First-principles data

compound; space group; case; theory; remark; result; experiment
orthorhombic Tm3Cu4Ge4; Immm, #71; -; r2SCAN with the coupling to phonons; -; γ (r2SCAN) 5.11 mJ/(mol K²); -
tetragonal RbK2TcO4; I-42m, #121; -; r2SCAN; -; "principal component of the electric field gradient at the rubidium site 4.35 ×10²¹ V/m²; rubidium electric field gradient (EFG) asymmetry parameter 0.00; modulus of the rubidium nuclear quadrupole coupling e²Qq/h 14.0 MHz; highest ν_NQR(Rb) 7.02 MHz; principal component of the electric field gradient at the potassium site 2.00 ×10²¹ V/m²; potassium electric field gradient (EFG) asymmetry parameter 0.00"; -
cyclohexasulfur (S); -; at a pressure of 0.5 GPa; LDA; without LO-TO splitting; maximum zone-center phonon frequency (no LO-TO splitting) 439 cm^-1; S (R-3) at ambient pressure: highest zone-centre phonon 471 cm⁻¹ (183 K, Raman)
triclinic In2(N2H6)F8·2H2O; P-1, #2; -; r2SCAN+rVV10; -; "vibrational Helmholtz energy A_vib at 50 K 172 meV/atom; vibrational Helmholtz energy A_vib at 100 K 171 meV/atom; vibrational Helmholtz energy A_vib at 200 K 163 meV/atom; vibrational Helmholtz energy A_vib at 298 K 150 meV/atom; vibrational Helmholtz energy A_vib at 600 K 84 meV/atom; vibrational Helmholtz energy A_vib at 1000 K -47 meV/atom"; -
monoclinic K2HOBr; P21/m, #11; -; HSE06; -; ΔEf -1.58 eV per atom; -
tetragonal YPtIn6; P4/mmm, #123; -; r2SCAN; -; "ωp 4.08 eV; square root of the mean-square Fermi velocity 8.44 ×10⁵ m/s; ρ·λ 26.8 ×10⁻¹⁶ Ω m²; minimum plasma frequency 3.42 eV; plasma frequency along the direction where it is highest 4.37 eV; ρλ product along the best axis 24.7 ×10⁻¹⁶ Ω m²"; -
triclinic C8H8N18O8; P-1, #2; -; PBE0; -; calculated minimum direct band gap 3.720 eV; -
chalcopyrite AgInSe2; I-42d, #122; -4.5% [110] uniaxial strain; PET-OMAD-S (machine-learned potential); -; lowest zone-centre optic mode frequency (negative when imaginary) 20.53 cm^-1; -
Hf0.46Al0.26La0.15Zr0.13OxNy glass (N/(N+O) = 0.34); -; -; r2SCAN+rVV10; a learned potential made the glass; "glass-limit thermal conductivity at 300 K from Cahill's formula 0.93 W/(m·K); high-T Cahill-Watson-Pohl minimum thermal conductivity 1.0 W/(m·K); compressional wave velocity 5.19 km/s; shear wave speed 2.68 km/s"; -
a-ZrO2 with a RhSr overlayer; -; -; r2SCAN with HSE06 band edges; "a learned potential made the glass; doubtful"; EF − Ev at the interface 4.352 eV; -
K4BaV2S8; Ibam; -; r2SCAN+rVV10; -; energy separation ΔE to the next valence band 0.00 eV; -
cubic ZrV3C4; Pm-3m, #221; using the TaV3C4 cell parameters; LDA; -; calculated energy gap 0.00 eV; -